Crystal, Space group, System, Method, Remark, Volume per atom [Å^3/atom], experimental value
NaCsO, No. 129, -, r2SCAN+rVV10, -, 20.4, -
Ag2BaSiSe4, No. 121, -, HSEsol, -, 25.4, -
Nb4Ba3O12, No. 123, -, r²SCAN, -, 14.0, -
CrB-type CaSi, -, -, r²SCAN, -, 23.7, volume = 24.22 Å³/atom (diffraction)
zinc-blende ZnSe, F-43m, -1% uniaxial strain along [001], PET-OMat-S (machine-learned potential), -, 23.6, unstrained ZnSe (F-43m): volume = 22.76 Å³/atom (diffraction)
antifluorite K2Te, -, -, PBE, -, 46.5, volume = 46.50 Å³/atom (diffraction)
SnHgNa2S4, No. 82, -, r2SCAN+rVV10, -, 26.2, -
AsGaN2, P-4m2, -, PET-MAD-S 1.6 (machine-learned potential), doubtful: it relaxed to a cell whose proportions differ from the given one's by over 8%, 12.8, -